DFT results

1. Mg2ZnRuO6 (space group R3), temperature: 600 K: r2SCAN phonon frequency at 50% of cumulative κ_lat (grain size 100 nm) 69 cm^-1, phonon frequency at 90% of cumulative κ_lat (grain size 100 nm) 282 cm^-1
2. Ta3Nb4Mn (space group P4/mmm): r2SCAN Ta 5d partial density of states at the Fermi level per eV per Ta atom 0.95, Nb 4d partial density of states at the Fermi level per eV per Nb atom 1.03, Mn 3d partial density of states at the Fermi level per eV per Mn atom 1.02
3. Pd3HgH (space group Pm-3m): r2SCAN N(E_F) including spin-orbit coupling 0.57 per eV per atom
4. CaV2O(PO4)2 (space group Pnma): r²SCAN+U average volume per atom 12.0 Å³/atom [lab value: volume 11.91 Å³/atom (diffraction)]
5. Ta4Mo3 (space group R-3m): r2SCAN K_0 233 GPa
6. SnZn3Te4 (space group P-43m): r2SCAN min. optical phonon freq. at Γ (imag. as negative) 34.00 cm^-1
7. Co4InSn2Sb (space group I4/mmm): HSE06 average volume per atom 16.8 Å³/atom
8. BaRh2As (space group R-3m), on the lattice of BaRh2Sb: r2SCAN min. optical phonon freq. at Γ (imag. as negative) 40.54 cm^-1
9. TiZn3 on Si(111): r2SCAN specific interfacial energy 0.76 J/m²
10. Sr2TaNO3 (space group Cmcm): HSE03 calculated smallest direct gap 1.814 eV
11. NaLiPuBr6 (space group P-31c): r²SCAN+U E_hull 5 meV/atom, density ρ 4.49 g/cm³
12. V5Co (space group Cmmm): r2SCAN interband contribution to ε_2 at 0.5 eV 94, interband contribution to ε_2 at 0.75 eV 63, interband contribution to ε_2 at 1 eV 46, interband contribution to ε_2 at 1.25 eV 37, interband contribution to ε_2 at 1.5 eV 34, interband contribution to ε_2 at 2 eV 26
13. La7FeBr12 (space group R-3): r²SCAN+rVV10 shifted to the HSE06 gap n(0) 2.79, optical permittivity ε_opt 7.78, real part of the complex refractive index at 589 nm 2.88, Δn (long-wavelength limit) 0.852, birefringence at 589 nm 0.361, direct absorption onset at α = 1 μm⁻¹ 0.66 eV
14. ordered HfSe1.5Te0.5 (space group Pm), 2D sheet, 1-layer: rVV10 cleavage energy E_cl 0.38 J/m²
15. CuAlSe2(110) (I-42d)/CdTe(110) (F-43m) heterojunction: r²SCAN+rVV10 with HSE06 band edges valence band offset ΔE_v (positive if lower in CdTe) -0.0105 eV, conduction band offset ΔE_c (positive if lower in CdTe) 1.01 eV
16. UTa3O10 (space group Fddd): r²SCAN+U E_hull 0.0 meV/atom, density ρ 8.25 g/cm³
17. MgPt4Zn8 (space group I4/mmm): r2SCAN interband contribution to ε_2 at 3 eV 6.9, interband contribution to ε_2 at 5 eV 7.3
18. ZnNiTiO4 (space group Imma): r²SCAN+U lattice vibrational free energy at 50 K 66 meV/atom, lattice vibrational free energy at 100 K 65 meV/atom, lattice vibrational free energy at 200 K 57 meV/atom, lattice vibrational free energy at 298 K 42 meV/atom, lattice vibrational free energy at 600 K -40 meV/atom, lattice vibrational free energy at 1000 K -205 meV/atom
19. HfZrSi (space group P4/nmm): N12 K_0 144 GPa
20. Mg3PtAu (space group Fmmm): r2SCAN Pt 5d partial density of states at the Fermi level per eV per Pt atom 0.12, Au 5d partial density of states at the Fermi level per eV per Au atom 0.063
21. C30H26F8N4O2 (space group P-1): r²SCAN + spin-orbit coupling VB spin splitting 0.00 meV, valence-band linear Rashba/Dresselhaus spin-splitting coefficient 0.00 eV Å, spin splitting of the conduction band 0.00 meV, spin-splitting coefficient α_CB 0.00 eV Å
22. Na4LiCe3S8 (space group R-3m): r2SCAN distance between the nearest cerium and sulfur atoms 2.75 angstrom, distance between the nearest lithium and sulfur atoms 2.81 angstrom, distance between the nearest sodium and sulfur atoms 2.90 angstrom
23. YCuS2 (space group R-3m): r²SCAN+rVV10 shifted to the HSE06 gap n(0) 2.23, optical permittivity ε_opt 4.95, real part of the complex refractive index at 589 nm 2.34, Δn (long-wavelength limit) 0.152, birefringence at 589 nm 0.170, Abbe number V_d 14
24. AgCNSe (space group Pnnm), +2.4% (010) biaxial strain, out-of-plane dimension fixed: r2SCAN average distance from each atom to its closest neighbor 1.589 angstrom, shortest N nearest-neighbour distance 1.169 angstrom, d_max from N to its first coordination shell 1.169 angstrom
25. Hf3Rh4Zn (space group R-3m): r2SCAN density of states at the Fermi energy 0.79 per eV per atom
26. 2H-SiC (space group P63mc), +1.6% uniaxial strain along [1-100]: r2SCAN average volume per atom 10.5 Å³/atom [lab value: unstrained SiC (P63mc): volume 10.34 Å³/atom (diffraction)]
27. ordered Mg0.2Cd0.6Hg0.2S (space group R3m): PET-OMat-S+D3(BJ) (machine-learned potential) isotropic shear modulus μ (Hill approximation) 16.21 GPa, E_VRH 44.43 GPa, elastic modulus C11 84.40 GPa, elastic modulus C12 45.85 GPa, elastic modulus C13 41.12 GPa, elastic modulus C33 89.24 GPa
28. ScRhSb2 (space group P-3m1): r2SCAN interband contribution to ε_2 at 0.5 eV 39, interband contribution to ε_2 at 0.75 eV 27, interband contribution to ε_2 at 1 eV 16, interband contribution to ε_2 at 1.25 eV 13, interband contribution to ε_2 at 1.5 eV 17, interband contribution to ε_2 at 2 eV 22
29. TiTa6C3S6 (space group C2/m): r2SCAN centroid of the occupied S 3p PDOS (E_F = 0) -4.47 eV
30. ordered ZnW0.5Mo0.5O3 (space group P2_1/c): r²SCAN+U magnetic moment 0.40 Bohr magnetons per atom
31. ordered Ge0.5Si0.5S2 (space group I-4), neutral sulfur-site vacancy, S-rich regime: r2SCAN unrelaxed E_form 2.82 eV, ΔM_tot 0.0 Bohr magnetons
32. Ca2Ga2O5 (space group Ima2): N12 average electron effective mass 0.33 m₀